{"formula": "Pd6AgSn", "sg": "P4/mmm", "xc": "r2SCAN", "modulus of rigidity [GPa]": 38.6, "elastic modulus (E) [GPa]": 107, "negative ratio of transverse to axial strain": 0.39, "theoretical density [g cm⁻³]": 11.4, "B [GPa]": 161, "AU": 2.4}
{"formula": "LaNiGa3", "sg": "I4mm", "xc": "r2SCAN", "modulus of rigidity [GPa]": 48.6, "elastic modulus (E) [GPa]": 124, "negative ratio of transverse to axial strain": 0.28, "theoretical density [g cm⁻³]": 7.21, "B [GPa]": 92.0, "AU": 0.19}
{"formula": "Sc2GaGe2", "sg": "Immm", "xc": "r2SCAN", "modulus of rigidity [GPa]": 47.5, "elastic modulus (E) [GPa]": 121, "negative ratio of transverse to axial strain": 0.28, "theoretical density [g cm⁻³]": 5.45, "B [GPa]": 90.5, "AU": 0.79}
{"formula": "K3Pb2NpTe6", "sg": "C2/m", "xc": "r2SCAN+rVV10", "modulus of rigidity [GPa]": 13.9, "elastic modulus (E) [GPa]": 35.7, "negative ratio of transverse to axial strain": 0.29, "theoretical density [g cm⁻³]": 5.79, "B [GPa]": 28.0, "AU": 2.0}
{"formula": "Ba2Sc2Sn2O", "sg": "I4/mmm", "xc": "r2SCAN", "modulus of rigidity [GPa]": 29.7, "elastic modulus (E) [GPa]": 71.9, "negative ratio of transverse to axial strain": 0.21, "theoretical density [g cm⁻³]": 5.27, "B [GPa]": 39.2, "AU": 1.4}
{"formula": "GeVTe3", "sg": "P-1", "xc": "r2SCAN+rVV10", "modulus of rigidity [GPa]": 17.2, "elastic modulus (E) [GPa]": 42.8, "negative ratio of transverse to axial strain": 0.24, "theoretical density [g cm⁻³]": 5.97, "B [GPa]": 22.1, "AU": 2.4}
{"formula": "Cu6Zn2Ge", "sg": "P-1", "xc": "r2SCAN", "modulus of rigidity [GPa]": 33.8, "elastic modulus (E) [GPa]": 93.9, "negative ratio of transverse to axial strain": 0.39, "theoretical density [g cm⁻³]": 8.76, "B [GPa]": 139, "AU": 7.1}
{"formula": "ScAuAl", "sg": "P-62m", "xc": "r2SCAN", "modulus of rigidity [GPa]": 34.4, "elastic modulus (E) [GPa]": 94.0, "negative ratio of transverse to axial strain": 0.37, "theoretical density [g cm⁻³]": 8.07, "B [GPa]": 115, "AU": 19}
{"formula": "SrCaZn4", "sg": "Imm2", "xc": "r2SCAN", "modulus of rigidity [GPa]": 22.2, "elastic modulus (E) [GPa]": 57.0, "negative ratio of transverse to axial strain": 0.29, "theoretical density [g cm⁻³]": 4.89, "B [GPa]": 43.9, "AU": 0.67}
{"formula": "Pt3In2", "sg": "P63/mmc", "xc": "r2SCAN", "modulus of rigidity [GPa]": 64, "elastic modulus (E) [GPa]": 166}
{"formula": "W2RuPt", "sg": "P4/mmm", "xc": "r2SCAN", "modulus of rigidity [GPa]": 179, "elastic modulus (E) [GPa]": 455, "negative ratio of transverse to axial strain": 0.27, "theoretical density [g cm⁻³]": 18.5, "B [GPa]": 329, "AU": 0.95}
{"formula": "In2AlMoO6", "sg": "R3", "xc": "r2SCAN+U", "modulus of rigidity [GPa]": 85.2, "elastic modulus (E) [GPa]": 223, "negative ratio of transverse to axial strain": 0.31, "theoretical density [g cm⁻³]": 6.57, "B [GPa]": 191, "AU": 0.44}
{"formula": "C26H28O2S4", "sg": "P-1", "xc": "r2SCAN+rVV10", "modulus of rigidity [GPa]": 6.3, "elastic modulus (E) [GPa]": 16.2, "negative ratio of transverse to axial strain": 0.30, "theoretical density [g cm⁻³]": 1.49, "B [GPa]": 11.9, "AU": 4.6}
{"formula": "Ti3TaFe8", "sg": "R3m", "xc": "r2SCAN", "modulus of rigidity [GPa]": 99.2, "elastic modulus (E) [GPa]": 246, "negative ratio of transverse to axial strain": 0.24, "theoretical density [g cm⁻³]": 8.04, "B [GPa]": 159, "AU": 0.17}
{"formula": "BiRhSe", "sg": "P213", "xc": "r2SCAN", "modulus of rigidity [GPa]": 62.6, "elastic modulus (E) [GPa]": 158, "negative ratio of transverse to axial strain": 0.26, "theoretical density [g cm⁻³]": 10.2, "B [GPa]": 112, "AU": 0.17, "lab value": "density = 10.47 g/cm³ (pyrite type, 298 K, ordered, X-ray density)"}
{"formula": "V4GeC2As", "sg": "P-6m2", "xc": "r2SCAN", "modulus of rigidity [GPa]": 106, "elastic modulus (E) [GPa]": 270, "negative ratio of transverse to axial strain": 0.28, "theoretical density [g cm⁻³]": 6.62, "B [GPa]": 203, "AU": 0.79}
{"formula": "SrAg2Zn9", "sg": "R-3m", "xc": "r2SCAN", "modulus of rigidity [GPa]": 37.2, "elastic modulus (E) [GPa]": 96.6, "negative ratio of transverse to axial strain": 0.30, "theoretical density [g cm⁻³]": 7.54, "B [GPa]": 79.8, "AU": 0.28}
{"formula": "BaAg7Al5", "sg": "Imm2", "xc": "r2SCAN", "modulus of rigidity [GPa]": 28.7, "elastic modulus (E) [GPa]": 77.0, "negative ratio of transverse to axial strain": 0.34, "theoretical density [g cm⁻³]": 7.02, "B [GPa]": 80.6, "AU": 0.97}
{"formula": "YBiFe6(BO3)8", "sg": "P2", "xc": "r2SCAN+U", "modulus of rigidity [GPa]": 62.9, "elastic modulus (E) [GPa]": 169, "negative ratio of transverse to axial strain": 0.34, "theoretical density [g cm⁻³]": 4.55, "B [GPa]": 171, "AU": 1.2}
{"formula": "NaMg2(SeO3)2(OH)", "sg": "Pnma", "xc": "r2SCAN", "modulus of rigidity [GPa]": 24.3, "elastic modulus (E) [GPa]": 63.6, "negative ratio of transverse to axial strain": 0.31, "theoretical density [g cm⁻³]": 3.44, "B [GPa]": 56.2, "AU": 1.3}
{"formula": "KMg(NH)(NH2)", "sg": "Pnma", "xc": "r2SCAN", "modulus of rigidity [GPa]": 13.3, "elastic modulus (E) [GPa]": 32.5, "negative ratio of transverse to axial strain": 0.23, "theoretical density [g cm⁻³]": 1.86, "B [GPa]": 17.6, "AU": 1.7}
{"formula": "ZnSe", "sg": "R3m", "xc": "r2SCAN", "modulus of rigidity [GPa]": 29.7, "elastic modulus (E) [GPa]": 77.4, "negative ratio of transverse to axial strain": 0.30, "theoretical density [g cm⁻³]": 5.27, "B [GPa]": 65.0, "AU": 0.26, "lab value": "ZnSe (F-43m): shear modulus = 29.1 GPa, Young's modulus = 75.4 GPa (polycrystal, ultrasonic pulse-echo overlap), Poisson's ratio = 0.28 (polycrystal, CVD), density = 5.26 g/cm³ (300 K); ZnSe (zincblende, F-43m): bulk modulus = 62.4 GPa"}
{"formula": "KLiTe", "sg": "P4/nmm", "xc": "r2SCAN+rVV10", "modulus of rigidity [GPa]": 13.2, "elastic modulus (E) [GPa]": 33.0, "negative ratio of transverse to axial strain": 0.25, "theoretical density [g cm⁻³]": 3.27, "B [GPa]": 22.3, "AU": 0.44}
{"formula": "Al2P2Se6", "sg": "R3", "xc": "r2SCAN+rVV10", "modulus of rigidity [GPa]": 10.0, "elastic modulus (E) [GPa]": 27.1, "negative ratio of transverse to axial strain": 0.36, "theoretical density [g cm⁻³]": 4.30, "B [GPa]": 25.0, "AU": 3.1}